Simulation summary

## Sc5Mn [C2/m]
r²SCAN results
plasma frequency: 2.04 eV
rms Fermi velocity: 2.20 ×10⁵ m/s
resistivity times mean free path: 28.4 ×10⁻¹⁶ Ω m²
lowest plasma frequency: 1.01 eV
highest plasma frequency: 3.00 eV
resistivity times mean free path along best axis: 13.7 ×10⁻¹⁶ Ω m²

## 2H-SnS2 [P-3m1], Al on Sn's site, in the growth that favours it most
r2SCAN+rVV10 with HSE06 band edges results
formation energy with Fermi level in mid gap: 0.71 eV

## AgCuZnSiSe4 [I-4], +1% equibiaxial strain in (100)
HSE12 results
volume: 23 Å³ per atom

## Ag2CuCoF6 [P21/c]
r2SCAN+U shifted to the HSE06 gap results
refractive index at long wavelengths: 1.67
electronic permittivity: 2.78
refractive index at 589 nm: 1.70
birefringence at long wavelengths: 0.041
birefringence at 589 nm: 0.046
Abbe number: 31

## Cs4PaSe4 [I-42m]
r2SCAN+rVV10 results
site moments (Pa): 0.79 μB

## GeH2I2 [C2/m]
r2SCAN+rVV10 results
hole mass (along b): 0.86 m_e
hole mass (along a): 0.92 m_e

## FeNiAs2 [P21/m], (011) surface plane
r²SCAN results
surface energy: 0.9 J/m²

## lanthanum platinum borocarbide [I4/mmm], (101) surface plane, half a plane of La termination above Pt
r²SCAN results
outer atoms move out from slab middle (La): -0.18 Å

## K3MnO3 [P21/c]
r²SCAN results
volume: 18 Å³ per atom
expt.: volume 18.13 Å³/atom (diffraction)

## BaPtAuBiSb [P21/m]
r2SCAN+rVV10 results
plasma frequency: 3.97 eV
rms Fermi velocity: 6.91 ×10⁵ m/s
resistivity times mean free path: 22.8 ×10⁻¹⁶ Ω m²
lowest plasma frequency: 3.05 eV
highest plasma frequency: 4.37 eV
resistivity times mean free path along best axis: 19.1 ×10⁻¹⁶ Ω m²

## CuSnF6 [P-1]
PBEsol+D3(BJ) results
largest spin moment on one atom: 0.756 μB

## Ta3V2W [Cmmm], fixed Ta3Nb2W cell
r²SCAN results
remark: without LO-TO splitting
highest zone-center phonon frequency: 217 cm⁻¹